crystal	symmetry	case	method	remark	result	experiment
orthorhombic Sc3Rh4P4	No. 71	-	r2SCAN meta-GGA	-	E_hull 23 meV atom⁻¹; atomisation energy per atom 5.58 eV atom⁻¹; DOS at E_F 0.38 per eV per atom; unrenormalized Sommerfeld coefficient γ_0 10.0 mJ/(mol K²); density 6.78 g cm⁻³	-
a-CoTaHf (atomic ratio Co:Ta:Hf = 71:20:9)	-	-	r2SCAN meta-GGA	a learned potential made the glass	vibrational entropy at room temperature 4.03 k_B per atom; zero-point energy per atom 31.8 meV atom⁻¹	-
orthorhombic Hf4Zr2FeAs2	No. 38	-	PBEsol+DMFT	-	γ 22.527 mJ/(mol K²)	-
orthorhombic Ba3Be4Si4B4O21	No. 31	-	r²SCAN, harmonic	-	ratio of the frequencies just above and just below the lowest phonon gap in r2SCAN (1 for a gapless spectrum) 1.03; zero-point vibrational energy (ZPVE) from the r2SCAN meta-GGA 103.6 meV atom⁻¹; S_vib(298 K, r2SCAN) 479 J/(mol K)	-
orthorhombic ZrSi6	No. 63	-	PET-MAD, harmonic, at constant volume, on a structure that the potential relaxed and DFT didn't	-	constant-volume heat capacity C_V at 298 K (MLIP, harmonic approximation) 144.2 J/(mol K)	-
a-WYAlP (atomic ratio W:Y:Al:P = 51:20:12:17)	-	-	r2SCAN meta-GGA	a learned potential made the glass; the alloy has partly unmixed	vibrational entropy at room temperature 4.09 k_B per atom; zero-point energy per atom 32.9 meV atom⁻¹	-
rhombohedral ordered Ta0.5Nb0.5VO3	No. 146	-	r²SCAN+U	-	constant-volume heat capacity at 50 K 11.5 J/(mol K); constant-volume heat capacity at 100 K 36.0 J/(mol K); constant-volume heat capacity at 200 K 76.0 J/(mol K); constant-volume heat capacity at 298 K 96.5 J/(mol K); constant-volume heat capacity at 600 K 116.5 J/(mol K); constant-volume heat capacity at 1000 K 121.5 J/(mol K)	-
monoclinic Ca8Pt2Sb	No. 12	-	r2SCAN meta-GGA	-	E_hull 90 meV atom⁻¹; atomisation energy per atom 3.45 eV atom⁻¹; DOS at E_F 0.51 per eV per atom; unrenormalized Sommerfeld coefficient γ_0 13.2 mJ/(mol K²); density 4.11 g cm⁻³; formation energy per atom including spin-orbit coupling -0.656 eV atom⁻¹	-
rock-salt LiBr	No. 225	-	PET-OMAD-S (machine-learned potential)	-	coefficient of linear expansion at room temperature averaged over the three principal axes 38.47 ×10⁻⁶ K⁻¹; thermodynamic Grüneisen parameter γ_th at room temperature 1.738; C_p at room temperature 49.96 J/(mol K); S_298.15 72.42 J/(mol K)	linear thermal expansion coefficient 50 10⁻⁶/K (NaCl type), Grüneisen parameter 1.7 (298.15 K, thermodynamic), heat capacity 49.8 J/(mol K) (298 K), standard entropy 74.3 J/(mol K) (298 K)
orthorhombic Ti4MnN2	No. 63	-	r2SCAN meta-GGA	-	E_hull 82 meV atom⁻¹; atomisation energy per atom 5.67 eV atom⁻¹; DOS at E_F 0.35 per eV per atom; unrenormalized Sommerfeld coefficient γ_0 5.74 mJ/(mol K²); density 5.43 g cm⁻³	-
cubic NiPt3	No. 221	fixed TaPt3 cell	PBEsol+DMFT	-	γ 22.744 mJ/(mol K²)	-
hexagonal Sc2NbZn6	No. 191	-	r2SCAN meta-GGA	-	E_hull 49 meV atom⁻¹; atomisation energy per atom 2.89 eV atom⁻¹; DOS at E_F 0.51 per eV per atom; unrenormalized Sommerfeld coefficient γ_0 10.80 mJ/(mol K²); density 6.51 g cm⁻³	-